DFT results

When YFe2Si2(105) [I4/mmm, tetragonal] is calculated with r2SCAN, the vacuum work function is 3.70 eV.
When AgCuPtS2 [P2, monoclinic] is calculated with r2SCAN+rVV10, the formation enthalpy is -0.29 eV per atom.
We ran revPBE+D3 on HfMo2 [Fd-3m] and found that its magnetic moment is 0.00 μB/atom.
We ran r2SCAN+SOC on Hg2TiV2S6 [C2/m, monoclinic] and found that its spin magnetization μ₀M is 0.12 T.
When Rb2AgHgBr5 [Cmc2_1, orthorhombic] is calculated with r2SCAN+rVV10, the energy above hull (E_hull) is 22 meV atom⁻¹, the cohesive energy (E_coh) is 2.60 eV per atom, the volumetric mass density is 5.10 g/cm^3 and the ΔEf with SOC is -1.158 eV per atom.
When inverse weberite MnVF5·2H2O is calculated with r2SCAN+U, the one-dimensional r.m.s. amplitude of vibration of manganese atoms at 298 K is 0.101 Å, the one-dimensional r.m.s. amplitude of vibration of vanadium atoms at 298 K is 0.083 Å, the one-dimensional r.m.s. amplitude of vibration of oxygen atoms at 298 K is 0.165 Å, the one-dimensional r.m.s. amplitude of vibration of hydrogen atoms at 298 K is 0.198 Å and the one-dimensional r.m.s. amplitude of vibration of fluorine atoms at 298 K is 0.128 Å.
We ran r2SCAN on Sc12Co6Zn [Im-3, cubic] and found that its PDOS(EF) of scandium 3d orbitals per eV per atom of Sc is 0.88, its PDOS(EF) of cobalt 3d orbitals per eV per atom of Co is 0.56 and its PDOS(EF) of zinc 3d orbitals per eV per atom of Zn is 0.006.
When YbPdZn [Pnma, orthorhombic] is calculated with HSE06 (remark: doubtful: it includes the strain energy of another functional's geometry), the formation enthalpy is -0.68 eV per atom.
We ran r2SCAN on PdPtAgB [R3m, rhombohedral] and found that its average volume per atom is 14.3 Å³ per atom.
We ran PBEsol+D3(BJ) on NaIn3As2Se2 [P-4m2, tetragonal] (remark: doubtful: the gap is so narrow that the bands may be inverted) and found that its directional harmonic mean hole mass ⟨1/mh*⟩⁻¹ is 0.102 m_0.
We ran r2SCAN on La2PdSiO6 [C2/m] and found that its formation enthalpy is -2.90 eV per atom.
When Cs2CeBr2Cl4 [I4/mmm, tetragonal] is calculated with r2SCAN+rVV10, the VBM-referenced center of mass of the occupied Br 4p partial DOS is -0.80 eV, the 3p orbital population per Cl atom (occupied states) is 5.4 and the VBM-referenced center of mass of the occupied Cl 3p partial DOS is -1.39 eV.
We ran r2SCAN on La2NiSn [Pnma, orthorhombic] and found that its worst-axis ρ0λ is 79.3 ×10⁻¹⁶ Ω m².
We ran PBEsol on CsPSSe2 [Immm, orthorhombic] (uniaxially strained by +0.8% along [100]) (remark: without LO-TO splitting) and found that its highest-frequency Γ mode without LO–TO splitting is 509 cm⁻¹.
When MnV(P2O7)2 [P1, triclinic] is calculated with HSE06, the calculated bandgap is 1.84 eV.
We ran r2SCAN on BaBiVO5 [P-1, triclinic] and found that its αe is 5.52, its hole Fröhlich coupling constant is 5.25, its hole polaron binding energy is 271 meV and its mean longitudinal optical phonon energy is 48 meV.
When Na5NbS4Cl2 [Amm2, orthorhombic] is calculated with r2SCAN+SOC, the spin-splitting energy ΔE (VB) is 0.00 meV and the conduction band spin-splitting energy is 0.00 meV.
We ran revPBE+D3 on calcium metagermanate perovskite [Pnma, orthorhombic] and found that its a-axis length is 5.330 Å, its b-axis lattice constant is 7.495 Å and its c-axis lattice parameter is 5.289 Å. In the lab, CaGeO3 (Pnma) shows a = 5.27, b = 7.447, c = 5.261 Å (single crystal, 295 K, single-crystal X-ray diffraction, on the paper's own axes).
We ran WC on Rb3AlH6 [Fm-3m, cubic] and found that its average volume per atom is 16.6 Å³ per atom.
We ran r2SCAN+rVV10 on La3GeSe2 [Immm, orthorhombic] and found that its real permittivity ε′ at 633 nm is 4.8 and its ε″(633 nm) is 6.6.
We ran r2SCAN+rVV10 on KLuO2 [R-3m, rhombohedral] and found that its formation enthalpy is -3.07 eV per atom.
When MgCr2O(PO4)2 [Pnma, orthorhombic] is calculated with r2SCAN+U, the energy above hull (E_hull) is 40 meV atom⁻¹ and the volumetric mass density is 3.60 g/cm^3.
We ran r2SCAN on Bi12NbO20 [I23, cubic] (300 K) and found that its phonon frequency at which cumulative κ_lat reaches 50% of the total is 27 cm⁻¹ and its phonon frequency at which cumulative κ_lat reaches 90% of the total is 118 cm⁻¹.
When Sr4CuRu3O12 [I4/mmm, tetragonal] is calculated with r2SCAN+U, the calculated bandgap is 0.00 eV.
When Ta2AlCo5 [C222] (+2.4% uniaxial strain along [100], other dimensions held) is calculated with PBEsol, the wavenumber of the lowest-lying optical phonon at the Brillouin zone centre (negative if imaginary) is 83.10 cm⁻¹.
We ran r2SCAN+rVV10 on a film of Ag(111) on Mo2N(001) and found that its work of interfacial separation per unit area is 2.22 J m⁻², its work of adhesion (limited to the metal's work of cohesion) is 2.22 J m⁻², its equilibrium contact angle is 38 ° and its interface spacing is 2.39 Å.
When Au2HgGeS3Se [Cm, monoclinic] is calculated with PET-OMAD-S (machine-learned potential), the wavenumber of the lowest-lying optical phonon at the Brillouin zone centre (negative if imaginary) is 29.96 cm⁻¹.
When Rb2PtAs2 [Cmcm, orthorhombic] is calculated with HSE06 with spin-orbit coupling, the calculated bandgap is 1.15 eV.
We ran HSE06 on NiRu [P4/mmm, tetragonal] and found that its wavenumber of the lowest-lying optical phonon at the Brillouin zone centre (negative if imaginary) is 193.9 cm⁻¹.
When baria [P6_3/mmc, hexagonal] (starting prototype: wurtzite) is calculated with PET-MAD-S 1.6 (machine-learned potential), the total energy with respect to the NaCl-type structure is 30.01 meV atom⁻¹.
We ran r2SCAN on olivine-type magnesium thioaluminate and found that its αe is 1.36, its conduction-band polaron binding energy is 72 meV, its electron polaron mass is 0.85 m_0, its hole Fröhlich coupling constant is 2.17, its hole polaron binding energy is 118 meV and its hole polaron effective mass is 2.5 m_0.
We ran r2SCAN on Zr2Ir5Sn [Pbam] and found that its lightness in the CIE L*a*b* color space is 79, its CIELAB a* is -1, its b* value is -1 and its C*ab is 1.